Calculated properties

Compound & Symmetry & System & Functional & Result & expt. \\
\hline
Dy1 Hg1 & Pm3̄m & - & PET-OMat, quasi-harmonic to first order, at constant pressure, on a structure that the potential relaxed and DFT didn't & MLIP-predicted specific heat at constant pressure at 300 K 50.8 J/(mol K) & - \\
Ca3 In2 P4 & Pnnm & - & a learned potential, harmonic, on a structure that the potential relaxed and DFT didn't & upper-to-lower edge frequency ratio of the lowest phonon band gap (machine-learning potential, 1 if no gap) 1; E_ZP (ML potential) 36.3 meV/atom; MLIP vibrational entropy S_vib at 298 K 274.5 J/(mol K) & - \\
CuZn3 & Cmcm & - & PBEsol, quasi-harmonic to first order, at constant pressure & C_p at 300 K (PBEsol) 100.8 J/(mol K) & - \\
Ba2CuO2Br & R-3m & - & PET-OMAD-S (machine-learned potential) & wavenumber of the lowest-lying optical phonon at the Brillouin zone centre (negative if imaginary) 40.61 1/cm; α_V/3 (300 K) 12.58 ppm/K; Grüneisen constant γ at 300 K 1.110; Cp (300 K) 136.74 J/(mol K); entropy (298.15 K) 220.20 J/(mol K) & - \\
calcium digermanide (CaGe₂) & P3̄m1 & - & PET-OMAD-S (machine-learned potential) & entropy (298.15 K) 110.85 J/(mol K) & - \\
Hf9 Pt1 Re3 Si1 & P6₃/mmc & element: Si & PET-MAD, harmonic, at constant volume, on a structure that the potential relaxed and DFT didn't & lattice specific heat C_v at 298 K (harmonic phonons, ML potential) 335 J/(mol K) & - \\
AlB2-type zirconium diboride (ZrB2) & - & at a pressure of 2.5 GPa & PET-OMAD-S (machine-learned potential) & entropy (298.15 K) 37.77 J/(mol K) & ZrB2 (P6/mmm) at ambient pressure: standard entropy 35.9 J/(mol K) (298 K) \\
Au2 Ba1 Se2 & Fmmm & - & PBEsol, harmonic & top-to-bottom frequency ratio of the lowest-lying gap in the PBEsol phonon spectrum (1 when there is no gap) 1.11; harmonic ZPVE at the GGA-PBEsol level 17.9 meV/atom; S_vib (298 K, PBEsol) 248.0 J/(mol K); constant-volume heat capacity at 298 K (PBEsol, harmonic approximation) 121.5 J/(mol K) & - \\
YbCrN2 & R-3m & - & PET-OMat, quasi-harmonic to first order, at constant pressure (on a structure that the potential relaxed and DFT didn't) & MLIP-predicted specific heat at constant pressure at 300 K 79.6 J/(mol K) & - \\
body-centered cubic niobium (Nb) & - & at a pressure of 1.5 GPa & PET-OMAD-S (machine-learned potential) & α_V/3 (300 K) 8.282 ppm/K; Grüneisen constant γ at 300 K 1.651; Cp (300 K) 24.27 J/(mol K); entropy (298.15 K) 36.94 J/(mol K) & Nb (Im-3m) at ambient pressure: linear thermal expansion coefficient 7.2 10⁻⁶/K (mean up to 100 C), Grüneisen parameter 1.58, heat capacity 24.6 J/(mol K) (standard conditions); Nb (bcc, Im-3m) at ambient pressure: standard entropy 36.4 J/(mol K) (298.15 K) \\
Cu3Ge4As7 & C2 & - & a learned potential, quasi-harmonic to first order, at constant pressure, on a structure that the potential relaxed and DFT didn't & MLIP-predicted specific heat at constant pressure at 300 K 328 J/(mol K) & - \\
Ca1 Pd2 Si2 & I4/mmm & - & PBEsol, quasi-harmonic to first order, at constant pressure & C_p at 300 K (PBEsol) 118.5 J/(mol K) & - \\
C7 Ge2 Nb6 Zr3 & R3̄m & - & PBEsol, quasi-harmonic to first order, at constant pressure, with the electrons' part, if any & C_p at 300 K (PBEsol) 355 J/(mol K) & - \\
Sc3AlN4 & I4/mmm & - & PBEsol & α_V/3 (300 K) 11.36 ppm/K; linear thermal expansion coefficient perpendicular to the c axis at 300 K 14.65 ppm/K; linear thermal expansion coefficient parallel to the c axis at 300 K 4.785 ppm/K; Grüneisen constant γ at 300 K 2.539; Cp (300 K) 153.68 J/(mol K); entropy (298.15 K) 125.84 J/(mol K) & - \\
Be1 S4 Zn3 & P4̄3m & - & PBEsol & mean clamped-ion dielectric constant 5.888; α_V/3 (300 K) 6.567 ppm/K; Grüneisen constant γ at 300 K 0.819; Cp (300 K) 173.04 J/(mol K); entropy (298.15 K) 205.76 J/(mol K); long-wavelength index of refraction (isotropic average) 2.426 & - \\
barium disilicide (BaSi₂) & P4₃32 & - & PBEsol, quasi-harmonic to first order, at constant pressure, with the electrons' part, if any & C_p at 300 K (PBEsol) 69.9 J/(mol K) & - \\
rock-salt cadmium oxide (CdO) & - & - & PBEsol & α_V/3 (300 K) 12.68 ppm/K; Grüneisen constant γ at 300 K 1.938; Cp (300 K) 45.82 J/(mol K); entropy (298.15 K) 57.72 J/(mol K) & linear thermal expansion coefficient 14.33 10⁻⁶/K (305 to 1005 K), heat capacity 43.43 J/(mol K) (B1, 298 K), standard entropy 54.8 J/(mol K) (fcc, 298 K) \\
Cr1 F1 O4 S1 & C2/c & - & a learned potential, harmonic, at constant volume, on a structure that the potential relaxed and DFT didn't & lattice specific heat C_v at 298 K (harmonic phonons, ML potential) 112.0 J/(mol K) & - \\
Ag1 Au1 Br4 & I4/mcm & element: Ag & PET-MAD, harmonic (on a structure that the potential relaxed and DFT didn't) & upper-to-lower edge frequency ratio of the lowest phonon band gap (machine-learning potential, 1 if no gap) 1.51; E_ZP (ML potential) 18.1 meV/atom; MLIP vibrational entropy S_vib at 298 K 296.4 J/(mol K); lattice specific heat C_v at 298 K (harmonic phonons, ML potential) 145.8 J/(mol K); MLIP-predicted mean silver phonon frequency 47 1/cm & - \\
hureaulite (Mn₅(HPO₄)₂(PO₄)₂·4H₂O) & - & - & harmonic phonons (r²SCAN+U, with PBEsol+U's Born charges) & vibrational contribution to the entropy at T = 298 K from r2SCAN with a Hubbard U correction 569 J/(mol K); minimum phonon frequency over cell-doubling q-points calculated with r2SCAN+U (negative values indicate imaginary modes) 53 1/cm; ω_upper/ω_lower of the lowest-lying phonon gap (r2SCAN+U, 1 if none) 1.03; r2SCAN+U maximum zone-center phonon frequency without the nonanalytic correction 3589 1/cm; lowest phonon frequency ω_min in r2SCAN+U (negative if imaginary, otherwise set to 0) 0 1/cm; r2SCAN+U frequency of the lowest zone-center optical mode (imaginary reported as negative) 89 1/cm & - \\
Ag2 Ba1 O2 & I4₁/amd & element: Ba & PET-OMAD, harmonic, on a structure that the potential relaxed and DFT didn't & upper-to-lower edge frequency ratio of the lowest phonon band gap (machine-learning potential, 1 if no gap) 1.53; E_ZP (ML potential) 36.8 meV/atom; MLIP vibrational entropy S_vib at 298 K 178.5 J/(mol K); MLIP-predicted mean barium phonon frequency 92 1/cm; average Ba force constant (MLIP) 81 N/m; one-dimensional root-mean-square displacement of barium at 0 K (MLIP) 0.0401 angstrom & - \\
Ca1 N2 Sr1 Zn1 & Cmcm & - & PET-OMAD-S (machine-learned potential) & α_V/3 (300 K) 14.13 ppm/K; Grüneisen constant γ at 300 K 1.512; Cp (300 K) 109.05 J/(mol K); entropy (298.15 K) 134.55 J/(mol K) & - \\
Mo1 Ta1 & P4/nmm & - & PBEsol & wavenumber of the lowest-lying optical phonon at the Brillouin zone centre (negative if imaginary) 134.4 1/cm; α_V/3 (300 K) 5.443 ppm/K; Grüneisen constant γ at 300 K 1.657; Cp (300 K) 48.22 J/(mol K); entropy (298.15 K) 63.96 J/(mol K) & - \\
Mo1 O8 P2 & P1 & - & PBEsol, harmonic & top-to-bottom frequency ratio of the lowest-lying gap in the PBEsol phonon spectrum (1 when there is no gap) 1.06; harmonic ZPVE at the GGA-PBEsol level 92.8 meV/atom; S_vib (298 K, PBEsol) 183 J/(mol K) & - \\